DFT results

Be (P63/mmc) was studied in AM05, where its DOS within ~0.2 eV of EF equals 0.068 states/eV per atom.
Cu3Al (Pm-3n, cubic) (on the lattice of Mo3Al) was studied in DFT (PBEsol) (remark: doubtful), where its DOS within ~0.2 eV of EF equals 0.294 states/eV per atom.
ZnIn5 (R32) was studied in DFT (PBEsol), where its DOS within ~0.2 eV of EF equals 0.448 states/eV per atom.
Within DFT (r2SCAN), alpha-titanium is found to have a DOS within ~0.2 eV of EF of 0.902 states/eV per atom, an avg. Fermi velocity vF of 3.017 10⁵ m/s, an orientationally averaged unscreened plasma frequency of 3.903 eV, a free-carrier plasma energy in the ab plane of 3.837 eV, an intraband plasma frequency ωp (E ∥ c) of 4.032 eV and a direction-averaged ρλ of 12.09 10⁻¹⁶ Ω m². When it is measured, the plasma energy is 2.52 eV (Drude fit by eye to infrared optical constants).
TiMoN (I-4m2, tetragonal) was studied in DFT (r2SCAN), where its DOS within ~0.2 eV of EF equals 0.493 states/eV per atom, its orientationally averaged unscreened plasma frequency equals 3.002 eV, its free-carrier plasma energy in the ab plane equals 3.043 eV, its intraband plasma frequency ωp (E ∥ c) equals 2.920 eV, its direction-averaged ρλ equals 18.37 10⁻¹⁶ Ω m² and its ρ0λ within the basal plane equals 18.94 10⁻¹⁶ Ω m².
Within PW91, barium monogermanide (BaGe) (Cmcm, orthorhombic) is found to have a DOS within ~0.2 eV of EF of 0.306 states/eV per atom.
Within optB88-vdW, TaNbMo2 (P2/m, monoclinic) is found to have a DOS within ~0.2 eV of EF of 0.668 states/eV per atom and an avg. Fermi velocity vF of 6.054 10⁵ m/s.
cobalt monotelluride (CoTe) (P63/mmc, hexagonal) (on the lattice of RhTe) was studied in DFT (PBE), where its DOS within ~0.2 eV of EF equals 1.220 states/eV per atom, its avg. Fermi velocity vF equals 2.680 10⁵ m/s, its DOS spin polarization near EF equals -47.85 % and its largest local magnetic moment (spin contribution) equals 1.177 Bohr magnetons.
Within DFT (PBEsol), CrB-type CaSi (Cmcm) is found to have a DOS within ~0.2 eV of EF of 0.462 states/eV per atom, a G_VRH of 41.00 GPa, a Young's modulus (Voigt–Reuss–Hill average) of 99.16 GPa, a ν (Hill average) of 0.209, a polycrystalline P-wave velocity of 6.742 km s⁻¹ and a polycrystalline shear wave velocity of 4.088 km s⁻¹.
Within rev-vdW-DF2, rock-salt lanthanum monosulphide (Fm-3m, cubic) is found to have a DOS within ~0.2 eV of EF of 0.581 states/eV per atom, an avg. Fermi velocity vF of 6.826 10⁵ m/s, an orientationally averaged unscreened plasma frequency of 5.728 eV and a direction-averaged ρλ of 11.12 10⁻¹⁶ Ω m².
HfV2NbN4 (P-6m2) was studied in DFT (PBEsol), where its DOS within ~0.2 eV of EF equals 0.267 states/eV per atom, its G_VRH equals 185.4 GPa, its Young's modulus (Voigt–Reuss–Hill average) equals 465.5 GPa, its elastic tensor component C11 equals 571.2 GPa, its elastic tensor component C12 equals 180.1 GPa and its elastic tensor component C13 equals 172.4 GPa.
CsBi2 (Fd-3m, cubic) was studied in SCAN (remark: doubtful), where its DOS within ~0.2 eV of EF equals 0.311 states/eV per atom.
Within DFT (PBEsol), Ba2MgWS6 (Fm-3m, cubic) is found to have a DOS within ~0.2 eV of EF of 0.240 states/eV per atom, a G_VRH of 25.52 GPa, a Young's modulus (Voigt–Reuss–Hill average) of 68.04 GPa, an elastic tensor component C11 of 101.9 GPa, an elastic tensor component C12 of 50.87 GPa and an elastic tensor component C44 of 25.52 GPa.
Within WC, LaAl2Ge2 (P-3m1, trigonal) is found to have a DOS within ~0.2 eV of EF of 0.367 states/eV per atom.
Within DFT (PBE), AgSn3 (P-3m1, trigonal) is found to have a DOS within ~0.2 eV of EF of 0.494 states/eV per atom and an avg. Fermi velocity vF of 9.272 10⁵ m/s.
CuAl2-type AgIn2 was studied in DFT (r2SCAN), where its DOS within ~0.2 eV of EF equals 0.387 states/eV per atom.
Within PBE+SOC, W2Ta (I4/mmm, tetragonal) (on the lattice of W2Mo) is found to have a DOS within ~0.2 eV of EF of 0.395 states/eV per atom and an avg. Fermi velocity vF of 7.896 10⁵ m/s.
CaRu2P2 (I4/mmm) (on the lattice of LaRu2P2) was studied in DFT (PBEsol), where its DOS within ~0.2 eV of EF equals 0.343 states/eV per atom, its orientationally averaged unscreened plasma frequency equals 4.046 eV, its free-carrier plasma energy in the ab plane equals 3.818 eV, its intraband plasma frequency ωp (E ∥ c) equals 4.467 eV, its direction-averaged ρλ equals 17.73 10⁻¹⁶ Ω m² and its ρ0λ within the basal plane equals 19.33 10⁻¹⁶ Ω m².
Within BLYP, NiCuSn (I4mm, tetragonal) (on the lattice of NiCuAl) is found to have a DOS within ~0.2 eV of EF of 0.336 states/eV per atom and an avg. Fermi velocity vF of 7.257 10⁵ m/s.
Within DFT-LDA, SiTiC (Cmmm) is found to have a DOS within ~0.2 eV of EF of 0.531 states/eV per atom.
Ti2TaAl5 (P4/mmm) was studied in DFT (PBE), where its DOS within ~0.2 eV of EF equals 0.500 states/eV per atom.
A 2D sheet of cobalt(IV) oxide (CoO2) (two layers, turned 180°, O over O) was studied in DFT-LDA, where its DOS within ~0.2 eV of EF equals 0.846 states/eV per atom, its DOS spin polarization near EF equals -51.96 % and its largest local magnetic moment (spin contribution) equals 0.644 Bohr magnetons.
Within DFT (r2SCAN), rock-salt niobium(IV) carbide (Fm-3m, cubic) (at 7.5 GPa) is found to have a DOS within ~0.2 eV of EF of 0.337 states/eV per atom and an avg. Fermi velocity vF of 8.758 10⁵ m/s.
Within DFT-LDA, CsCl-type ruthenium monoaluminide (at 4 GPa) is found to have a DOS within ~0.2 eV of EF of 0.749 states/eV per atom and an avg. Fermi velocity vF of 5.832 10⁵ m/s.
Within DFT (PBEsol), Sc4Te3 (R-3m) is found to have a DOS within ~0.2 eV of EF of 0.758 states/eV per atom.
Hf3Zr2N5 (R-3m) was studied in SCAN, where its DOS within ~0.2 eV of EF equals 0.316 states/eV per atom.
Within DFT (r2SCAN), C11b Hf2Cu is found to have a DOS within ~0.2 eV of EF of 0.459 states/eV per atom, an avg. Fermi velocity vF of 4.051 10⁵ m/s, an orientationally averaged unscreened plasma frequency of 3.488 eV, a free-carrier plasma energy in the ab plane of 3.726 eV, an intraband plasma frequency ωp (E ∥ c) of 2.955 eV and a direction-averaged ρλ of 18.96 10⁻¹⁶ Ω m².
SrZn5 (P6/mmm, hexagonal) (on the lattice of SrAg5) was studied in DFT (PBEsol), where its DOS within ~0.2 eV of EF equals 0.427 states/eV per atom, its orientationally averaged unscreened plasma frequency equals 5.686 eV, its free-carrier plasma energy in the ab plane equals 5.285 eV, its intraband plasma frequency ωp (E ∥ c) equals 6.414 eV, its direction-averaged ρλ equals 13.23 10⁻¹⁶ Ω m² and its ρ0λ within the basal plane equals 14.88 10⁻¹⁶ Ω m².
Fe3Co (Cmmm, orthorhombic) (+1.5% uniaxial strain along [001]) was studied in DFT-LDA (remark: doubtful), where its DOS within ~0.2 eV of EF equals 1.309 states/eV per atom.
Within DFT (r2SCAN), W2AgPt (Pmm2, orthorhombic) (on the lattice of W2IrPt) is found to have a DOS within ~0.2 eV of EF of 0.464 states/eV per atom, an avg. Fermi velocity vF of 4.351 10⁵ m/s, an orientationally averaged unscreened plasma frequency of 4.560 eV and a direction-averaged ρλ of 13.34 10⁻¹⁶ Ω m².
The (001) surface of NiAl5 (P2/m, monoclinic) (12.9 Å film) was studied in DFT (PBEsol) (remark: doubtful: the cells may differ in a second way, such as a distortion that only some of them made, so their differences needn't come from the stated change), where its DOS within ~0.2 eV of EF equals 0.461 states/eV per atom.
Within DFT (r2SCAN), WMoBSi (P3m1, trigonal) (on the lattice of WMoCSi) is found to have a DOS within ~0.2 eV of EF of 0.722 states/eV per atom, an avg. Fermi velocity vF of 3.482 10⁵ m/s, an orientationally averaged unscreened plasma frequency of 5.015 eV, a free-carrier plasma energy in the ab plane of 4.582 eV, an intraband plasma frequency ωp (E ∥ c) of 5.786 eV and a direction-averaged ρλ of 8.158 10⁻¹⁶ Ω m².